BaZrSnO₅ (barium zirconium tin oxide) in C2/c, #15 | hybrid DFT (HSE06) | calculated smallest direct gap 4.205 eV | median energy of the optical transitions 10.32 eV
Cl4 F2 Sn1 Tl2 in C2/m, #12 | hybrid DFT (HSE06) | calculated smallest direct gap 4.493 eV
SiSe2 in P-3m1, +2.25% biaxial strain in the (0001) plane, other dimensions held | HSE06+D3 | calculated smallest direct gap 1.864 eV | hole mass (harmonic mean over directions) 0.383 m_e | energy relative to the unstrained cell 13.16 meV/atom | mean in-plane stress, positive in tension 4.170 GPa
Ag₂ScTlS₄ (silver scandium thallium sulfide) in I4̄, #82 | OFR2 | calculated smallest direct gap 0.985 eV
Cl4 H2 Pb2 in P2₁/c, #14 | evGW0@r2SCAN | calculated smallest direct gap 2.706 eV
AuBr in I41/amd, on the lattice of AuCl | DFT-PBEsol | calculated smallest direct gap 0.872 eV
Pb3CdSe4 in I4/mmm, at 4 GPa | M06-SX | calculated smallest direct gap 0.484 eV
Al₂In₃Ga₃N₈ (aluminum indium gallium nitride) in P3m1, #156 | DSH | calculated smallest direct gap 1.672 eV
C₈H₁₀ in P2₁/c, #14, at 2 GPa | SCC-DFTB+LJ (tight binding) | calculated smallest direct gap 4.992 eV
C₁₂H₁₂N₂Te₂ in P1̄, #2, +2.4% uniaxial strain along [001] | DD-RSH-CAM | calculated smallest direct gap 3.117 eV
Ta2O5 in Cmmm, at 6 GPa | DFT (r2SCAN) | calculated smallest direct gap 3.373 eV [measured: Ta2O5 (Amm2) at ambient pressure: band gap 4.0 eV (powder, diffuse reflectance)]
KNa2TlBrCl3 in Pm, -3% biaxial strain in the (001) plane | r2SCAN+rVV10 | calculated smallest direct gap 4.067 eV
NaBaLaBr6 in P3, +1% biaxial strain in the (0001) plane, other dimensions held | hybrid DFT (HSE06) | calculated smallest direct gap 5.189 eV | energy relative to the unstrained cell 1.112 meV/atom | mean in-plane stress, positive in tension 0.596 GPa
KNa2Au3SbAs in R3m | r2SCANh | calculated smallest direct gap 0.971 eV
Na2 Sb1 Se4 Tl1 in I4̄2m, #121 | DD-RSH-CAM | calculated smallest direct gap 2.985 eV
InAl₅P₆ (indium aluminum phosphide) in C222, #21, -0.75% biaxial strain in the (001) plane | HSE06@PBE | calculated smallest direct gap 2.359 eV
Cs1 H1 S1 in P2₁/m, #11 | HSEsol | calculated smallest direct gap 4.209 eV
Al4 As5 Ga2 P1 in P3m1, #156 | DFT (r2SCAN) | calculated smallest direct gap 1.503 eV
CdZnIn₄O₈ (cadmium zinc indium oxide) in F4̄3m, #216 | TASK | calculated smallest direct gap 2.780 eV
ZrO2 in Pca21 | hybrid DFT (HSE06) | calculated smallest direct gap 5.713 eV | hole mass (harmonic mean over directions) 1.848 m_e [measured: ZrO2 (monoclinic, P21/c): smallest direct gap 5.3 eV (electron energy loss spectroscopy)]
C₆H₆O₇ in P2₁2₁2₁, #19, at 1 GPa | DD-r2SCANH | calculated smallest direct gap 8.880 eV
Co1 P1 Se1 in Pmn2₁, #31 | hybrid DFT (HSE06) (remark: doubtful) | calculated smallest direct gap 1.821 eV
InAlO₃ (indium aluminum oxide) in R3m, #160, +0.5% uniaxial strain along [11-20] | DD-PBE0 | calculated smallest direct gap 4.829 eV
RaO (radium oxide) in P6₃/mmc, #194 | GAM | calculated smallest direct gap 1.934 eV
Cd5S4Se in I4/m, +2% uniaxial strain along [001] | HSE03 | calculated smallest direct gap 1.065 eV | median energy of the optical transitions 5.112 eV
CsAuMgTe₂ (cesium gold magnesium telluride) in Cmme, #67, -1.5% biaxial strain in the (010) plane | RS-DDH | calculated smallest direct gap 3.495 eV
C₆H₆N₂OTe₂ in P2₁, #4 | HSE06+D3(BJ) | calculated smallest direct gap 1.123 eV | hole mass (harmonic mean over directions) 1.725 m_e
Ir4As4Se3S in R3 | M06 | calculated smallest direct gap 3.599 eV
Bi2 O5 Si1 in Cmc2₁, #36, -3% uniaxial strain along [100], other dimensions held | r2SCAN+D3(BJ)-ATM+SOC | calculated smallest direct gap 2.959 eV
InAs (indium arsenide) in P4₂/mnm, #136 | hybrid DFT (HSE06) | calculated smallest direct gap 0.554 eV [measured: InAs (zinc blende, F-43m): band gap 0.36 eV]
In3GaP3Sb in Amm2 | hybrid DFT (HSE06) | calculated smallest direct gap 0.847 eV | hole mass (harmonic mean over directions) 0.149 m_e
NaTe (sodium telluride) in R3m, #160 | GW (G0W0@HSE06) | calculated smallest direct gap 1.752 eV